{"formula": "monoclinic Lu2ZnO4", "sg": "C2/m", "case": "silver incorporated on the zinc sublattice (Ag_{Zn}), on 1 of 4 sublattice sites", "xc": "PBE0-1/3", "calculated occupied-unoccupied gap [eV]": 3.108, "net spin magnetization integrated over the cell [Bohr magnetons]": 1, "largest local magnetic moment (spin contribution) [Bohr magnetons]": 0.409}
{"formula": "stibnite antimony trisulfide", "case": "(1 0 0) facet", "xc": "r²SCAN+rVV10", "E_vac − E_VBM [eV]": 5.70}
{"formula": "tetragonal Ag2CuSnSe4", "sg": "I-4", "xc": "r²SCAN+rVV10", "second-order elastic constant C11 [GPa]": 70.7, "second-order elastic constant C12 [GPa]": 57.6, "second-order elastic constant C13 [GPa]": 54.5, "second-order elastic constant C33 [GPa]": 65.8, "second-order elastic constant C44 [GPa]": 16.3, "second-order elastic constant C66 [GPa]": 20.5}
{"formula": "tetragonal Sr2Nb5O9", "sg": "P4/mmm", "xc": "r²SCAN+rVV10", "magnetic moment per atom [μ_B/atom]": 0.00}
{"formula": "K2Pb(SO4)2", "sg": "R-3m", "xc": "r2SCAN", "number of electrons in occupied 3p states per K atom": 6.0, "mean energy of the filled potassium 3p states measured from the valence band edge [eV]": -11.20, "number of electrons in occupied 6s states per Pb atom": 1.9, "mean energy of the filled lead 6s states measured from the valence band edge [eV]": -4.94, "number of electrons in occupied 6p states per Pb atom": 0.8, "mean energy of the filled lead 6p states measured from the valence band edge [eV]": -3.90}
{"formula": "SrBiO2Br", "sg": "Cmcm", "case": "Se on Br's site", "xc": "r²SCAN with HSE06 band edges", "0–0 transition energy for electron capture starting from charge state 0 [eV]": 3.09, "reorganisation energy λ for electron capture by a centre of charge 0 [eV]": 0.59, "average phonon energy for electron capture in charge state 0 [meV]": 39, "lower-bound estimate of the Huang–Rhys parameter S for electron trapping in charge state 0": 15.1, "classical barrier for electron capture by multiphonon emission at a center of charge 0 [eV]": 2.63, "PL band maximum ħω_max for radiative capture of a CBM electron in charge state 0 [eV]": 2.49}
{"formula": "monoclinic nitrogen", "sg": "C2/c", "case": "at 2 GPa", "xc": "rev-vdW-DF2", "remark": "doubtful", "effective mass of electrons [mₑ]": 1.75}
{"formula": "rhombohedral La3MgZn8", "sg": "R3m", "xc": "r2SCAN", "calculated band gap [eV]": 0.00}
{"formula": "trigonal CaEu(OH)2Br2", "sg": "P3m1", "xc": "r2SCAN", "effective valence band density of states (300 K) [cm⁻³]": 1.1e+21, "splitting between the top valence band and the next same-spin band [eV]": 0.02}
{"formula": "rhombohedral BeCd3TeSe3", "sg": "R3m", "xc": "PBEsol", "m_h* (harmonic average over directions) [mₑ]": 0.281, "shear modulus (VRH average) [GPa]": 19.48, "Hill-averaged Young's modulus [GPa]": 52.16, "ω_max(Γ) of the simulation cell [cm⁻¹]": 426.6, "alloy formation enthalpy from the P-43m parent compounds BeCd3Se4 and BeCd3Te4 [meV/atom]": 12.34, "Hill-averaged Poisson ratio": 0.339}
{"formula": "trigonal Zn3S2Se", "sg": "P3m1", "xc": "r2SCAN", "cell parameter a [Å]": 3.874, "c [Å]": 9.494}
{"formula": "Ga3PAs2", "sg": "Cmc21", "xc": "r2SCAN", "remark": "without LO-TO splitting", "maximum zone-center phonon frequency (no LO-TO splitting) [cm⁻¹]": 366}
{"formula": "film of lithium hydride (100) on silicon(100), fit 3", "xc": "r²SCAN+rVV10 with HSE06 band edges", "VBO (LiH − Si) [eV]": -2.03, "CBO (LiH − Si) [eV]": 0.816}
{"formula": "monoclinic Sr2UPuO6", "sg": "P2_1/c", "xc": "r²SCAN+U", "closest U–O contact distance [Å]": 2.15, "closest Pu–O contact distance [Å]": 2.33, "closest Sr–O contact distance [Å]": 2.50}
{"formula": "2H-gallium phosphide", "experimental value": "GaP (zincblende, F-43m): highest zone-centre phonon 365 cm⁻¹ (quoted experimental phonon frequency)", "xc": "r2SCAN", "remark": "without LO-TO splitting", "maximum zone-center phonon frequency (no LO-TO splitting) [cm⁻¹]": 375}
{"formula": "P-3m1 Ta2C(0001) on Fm-3m YSb(100)", "xc": "r²SCAN+rVV10", "work per unit area to separate the interface into two free surfaces [J/m²]": 2.60, "d_min (film–substrate) [Å]": 2.78, "contact potential difference [eV]": 0.99}